r2SCAN+U predicts that lanthanum ferrite [Imma] has a formation enthalpy of -2.84 eV per atom. As measured, LaFeO3 (Pnma) has a formation enthalpy of -1351 kJ/mol (compiled experimental thermochemistry).